DFT results

When tetragonal Sr$_2$Rh$_4$SnSb$_3$ (P$\bar{4}$m2, No. 115) is calculated with r2SCAN, the states at the Fermi level is 0.55 per eV per atom.
When tetragonal Ca$_2$IrPt$_3$Sn$_4$ (P$\bar{4}$m2, No. 115) is calculated with r2SCAN, the states at the Fermi level is 0.36 per eV per atom.
When hexagonal CaNbB$_4$ (P6/mmm, No. 191) is calculated with SevenNet-0 (machine-learned potential), the volume is 10 Å³ per atom.
We ran r2SCAN+rVV10 on orthorhombic In$_6$Al$_6$SbAs$_{11}$ (P222$_1$, No. 17) and found that its energy of formation is -0.5 eV per atom.
When monoclinic Cs$_2$SiTe$_4$ (C2/m, No. 12) is calculated with r2SCAN+rVV10, the gap slope with pressure is -182 meV/GPa, the calculated gap slope with log volume is 2.43 eV, the calculated least direct gap slope with log volume is 2.49 eV and the hydrostatic bulk modulus is 13.3 GPa.
When the (11$\bar{2}$0) facet of trigonal BaInAlF$_6$ (P3m1, No. 156) (terminated by 2 F, with BaInAlF$_2$ beneath, from the bulk band edges) is calculated with HSE06, the surface ionization energy is 6.2 eV.
When the (0001) facet of MnGeO$_3$ ilmenite (Mn-terminated, with 3 O beneath) is calculated with r2SCAN+U, the outer atoms move out from slab middle (Mn) is -0.40 Å.
When hexagonal WSe$_2$ (P$\bar{6}$m2, No. 187) (-3% biaxial strain in the (0001) plane) is calculated with LDA, the calculated band gap is 1.1 eV. Measurements on unstrained WSe2 (2H, P63/mmc) find a band gap of 1.3 eV (time-resolved ARPES).
We ran r2SCAN on tetragonal SrMg$_6$Ge$_2$ (P4/mmm, No. 123) and found that its interband ε2 (3 eV) is 11 and its interband ε2 (5 eV) is 2.8.
When orthorhombic Y$_{12}$Ni$_5$In (Immm, No. 71) is calculated with r2SCAN, the electrons per atom (filled shells, In 5p) is 2.7 and the band centre from the Fermi level (filled shells, In 5p) is -1.53 eV.
When BaSrCa4O6 (C2/m) is calculated with GW (G₀W₀@HSE06), the calculated band gap is 5.1 eV.
When BaSrCaMoO6 (F-43m) is calculated with PET-OMAD-S+D3(BJ) (machine-learned potential), the volume is 14 Å³ per atom.
We ran r2SCAN on trigonal Ag$_2$HfF$_8$ (P$\bar{3}$m1, No. 164) and found that its gap slope with pressure is 0.2 meV/GPa, its calculated gap slope with log volume is -0.02 eV, its calculated least direct gap slope with log volume is -0.01 eV, its log moment slope with log volume is 0.34 and its hydrostatic bulk modulus is 77.6 GPa.
We ran r2SCAN+U on orthorhombic Fe$_5$O$_4$F$_8$ (Cmmm, No. 65) and found that its field gradient Vzz (O) is -7.37 ×10²¹ V/m², its field gradient's asymmetry (O) is 0.91, its quadrupole coupling size (O) is 4.56 MHz and its highest NQR line (O) is 1.23 MHz.
When monoclinic NaVSi$_2$O$_6$ (C2/c, No. 15) is calculated with r2SCAN+U, the rms displacement along one axis at 298 K (Na) is 0.108 Å, the rms displacement along one axis at 298 K (V) is 0.060 Å, the rms displacement along one axis at 298 K (Si) is 0.060 Å and the rms displacement along one axis at 298 K (O) is 0.078 Å.
When a-B$_{0.116}$C$_{0.884}$:H (14 at.% H, ρ = 1.926 g/cm³) is calculated with r2SCAN+rVV10 (remark: a learned potential made the glass), the pressure is 0.4 GPa.